nickel germanide in P4/nmm by mBEEF -> volume per atom 12.7 A^3/atom [experiment: NiGe (Pnma): volume 13.40 Å³/atom (diffraction)]
ZrPd₉Cu₂ in P4/mmm by r²SCAN -> product of resistivity and electron mean free path along the least favourable axis 13.7 ×10⁻¹⁶ Ω m²
PdSnSe in P2₁3, (1 0 0) slab, slab: large by RPBE -> RPBE-calculated oxygen adsorption energy ΔE_O* 1.04 eV, DFT-RPBE CO adsorption energy -0.35 eV, E_ads(O) − E_ads(CO) (RPBE) 1.393 eV
tetragonal Ba₂SnO₄(001) on top of cubic SiC₂N₄(100) by r2SCAN+rVV10 -> interfacial work of separation 0.641 J m-2, d_min (film–substrate) 1.58 Å, interface dipole potential -2.60 eV
ZnBeTe2 in Cm, at 300 K by r2SCAN+rVV10 -> 3rd-order/2nd-order force ratio in percent for thermal displacements with classical statistics 19, four-phonon scattering as a percentage of all scattering of heat-carrying phonons 10, coherence contribution to lattice thermal conductivity in percent 0.00
CaPdLiZn in R3m by PET-MAD-S 1.6 (machine-learned potential) -> ΔHf -0.47 eV/atom
Cs2S2O6 in P63mc by r²SCAN (remark: signs depend on the cell's orientation) -> ionic part of the EO coefficient r13 -1.28 pm/V, ionic part of the EO coefficient r51 -0.29 pm/V, ionic part of the EO coefficient r33 0.41 pm/V
VF5 in P4/n, at 1.5 GPa by G0W0+BSE -> Eb^exc of the direct-exciton ground state 3.980 eV, lowest dipole-allowed exciton energy 4.018 eV, BSE refractive index at 589 nm 1.598